Calculated properties

PBEsol run on ZrCo2 [Fd-3m], neutral Co-on-Zr antisite, 24-atom cell (remark: doubtful) finished: mean density of states in a window of roughly ±0.4 eV centred on EF = 1.368 states/eV per atom, net spin magnetic moment per cell = 8.714 μB
an optimally tuned hybrid with spin-orbit coupling run on defect chalcopyrite CdAl2Se4 [I-4] finished: calculated bandgap energy = 3.6 eV; vs experiment: band gap = 3.08 eV (13 K, optical energy gap)
GFN1-xTB (tight binding) run on zinc-blende InP [F-43m], at 4 GPa finished: volume per atom = 25 Å^3/atom; vs experiment: InP (F-43m) at ambient pressure: volume = 25.27 Å³/atom (diffraction)
a learned potential, on a structure that the potential relaxed and DFT didn't run on LiTlTiO4 [Imma] finished: V_MLIP (MLIP-relaxed geometry, not DFT-relaxed) = 11.57 Å^3/atom, MLIP formation energy (MLIP-relaxed structure, no DFT relaxation) = -2.151 eV atom⁻¹, ΔE_MLIP vs. competing phases (MLIP-relaxed, not DFT-relaxed) = 89 meV per atom
r2SCAN+rVV10 run on Zr2Br3Cl [Pm] finished: ρ = 5.14 g cm⁻³, ΔE vs. competing phases = 20 meV per atom, E_coh = 4.58 eV atom⁻¹
r2SCAN run on Ba8LaFe [P-3m1] finished: ρ = 3.64 g cm⁻³, E_coh = 2.45 eV atom⁻¹, total density of states (TDOS) at EF = 0.80 per eV per atom
r2SCAN run on SrMg2P2 [P-3m1] finished: volume per atom = 23 Å^3/atom
r2SCAN run on NaTl3 [Fm-3m] finished: volume per atom = 28 Å^3/atom
r2SCAN+U run on MnCr2O4 [Fd-3m] finished: maximum local magnetic moment = 4.02 μB, net magnetization = 0.15 T, E(lowest non-FM order) − E(FM) = -25 meV per magnetic atom; vs experiment: saturation moment per atom = 0.171 μB (spinel, net moment below Curie temperature, conical spiral structure)
r2SCAN run on Ni2CoSe2 [C2] finished: E_f = -0.2 eV atom⁻¹
PET-OMAD-S+D3(BJ) (machine-learned potential) run on KSnAs [P6_3mc] finished: lowest optical-branch frequency at the BZ center (negative for an imaginary mode) = 42.90 1/cm, average κL at 300 K = 2.562 W/m·K, in-plane (⊥ c) lattice thermal conductivity at 300 K = 2.835 W/m·K, c-axis phonon thermal conductivity κph at T = 300 K = 2.015 W/m·K, Tr(κL)/3 at 300 K with zero isotopic mass variance = 2.592 W/m·K
r2SCAN+rVV10 run on ordered Mg0.5Hg0.5Br [P-3m1] finished: volume per atom = 29 Å^3/atom